Computed values

Cr2NRu [R3m], ruthenium-99 Mössbauer spectra | DFT-r2SCAN | ruthenium isomer shift referenced to metallic ruthenium: 0.02 mm/s | electric quadrupole interaction parameter eQV_zz for ruthenium: -0.24 mm/s | EFG Vzz (Ru): -3.06 ×10²¹ V/m² | asymmetry parameter η of the Ru EFG tensor: 0.71
wurtzite-stannite Cu2MgSe4Si, hole transport | r2SCAN with spin–orbit coupling | maximum S²σ/τ at room temperature: 6.8 ×10¹⁰ W/(m K² s) | maximum S²σ/τ at 600 K: 24 ×10¹⁰ W/(m K² s) | maximum S²σ/τ at 900 K: 38 ×10¹⁰ W/(m K² s)
AgPd2Zr [Pmmn] | DFT-r2SCAN | DOS at the Fermi level: 0.42 per eV per atom
Ni0.75Mg0.25O [Fm-3m], random substitutional alloy | r2SCAN+U | ΔH_mix: -5.9 meV atom⁻¹ | enthalpic interaction parameter: -0.063 eV per shared site | ρ: 5.98 g/cm3 | volume expansion relative to Vegard's rule: -0.1 %
NaBi2Sb3O11 [Pn-3] | DFT-r2SCAN | electron band mass: 2.00 m0
Al2S5Zn2 [P21], hole transport | r2SCAN with spin–orbit coupling | maximum S²σ/τ at room temperature: 6.9 ×10¹⁰ W/(m K² s) | maximum S²σ/τ at 600 K: 15 ×10¹⁰ W/(m K² s) | maximum S²σ/τ at 900 K: 21 ×10¹⁰ W/(m K² s)
L12 Pd3V, +1.5% axial strain in the [001] direction | DFT-PBEsol | average volume per atom: 14.2 Å3/atom; vs lab value: unstrained Pd3V (I4/mmm): volume 14.34 Å³/atom (diffraction)
Pd7ScSi2 [I4/mmm] | DFT-r2SCAN | average QTAIM charge of Sc: 1.67 e | average QTAIM charge of Pd: -0.51 e | average QTAIM charge of Si: 0.95 e
Zn2SnGeAs4 [I-4] | DFT-r2SCAN | average volume per atom: 23.9 Å3/atom
Cu2ZnGeTe4(100) on an AgAlSe2(101) substrate | r2SCAN+rVV10 with HSE06 band edges | valence band offset (Cu2ZnGeTe4 relative to AgAlSe2): 1.15 eV | conduction band offset (Cu2ZnGeTe4 relative to AgAlSe2): -0.78 eV
forsterite (Mg2SiO4) [Pnma], N on O's site, site 4c at 0.41 0.25 0.27 | r2SCAN with HSE06 band edges | 300 K emission peak width (FWHM) for capture of a CBM electron by the 0 charge state: 0.78 eV
PuPt5 [F-43m] | DFT-r2SCAN | bare intraband plasma frequency ħω_p: 3.13 eV | minimum unscreened ħω_p over polarizations: 2.79 eV | plasmonic FOM (−Re ε/Im ε) at 633 nm: 0.25 | solar absorptance αs (opaque): 34 % | luminous transmittance T_lum for a 10 nm thin film: 17 % | mean ε2 over 800–2500 nm (interband only, no Drude term): 59
Hf2Se6Zr [C2/m], hole transport | r2SCAN with spin–orbit coupling (remark: The undoped crystal's own electrons and holes change the coefficient by 10 μV/K or more up to 10¹⁸ per cm³ at 600 K and up to 10¹⁹ at 900 K, and the second set's often at heavier doping and lower temperature too. Those values hang on the gap, and on giving electrons and holes the same relaxation time. r2SCAN usually makes a gap too narrow. HSE06 gives these bands a gap of 0.77 eV) | S at carrier concentration 1e+18 cm⁻³ and T = 600 K: 282 uV/K | S at carrier concentration 1e+19 cm⁻³ and T = 600 K: 335 uV/K | S at carrier concentration 1e+20 cm⁻³ and T = 600 K: 174 uV/K | S at carrier concentration 1e+21 cm⁻³ and T = 600 K: 62 uV/K
AuS [C2/m] | r2SCAN+rVV10 | energy above hull (E_hull): 6 meV atom⁻¹ | cohesive energy: 3.53 eV/atom | ρ: 8.99 g/cm3 | energy of formation including the spin-orbit interaction: -0.088 eV/atom
Fe17Tc12 [I-43m] | DFT-r2SCAN | shear modulus: 69 GPa | Young modulus: 186 GPa
U2PdGa3 [Cm] | DFT-r2SCAN | formation energy: -0.45 eV/atom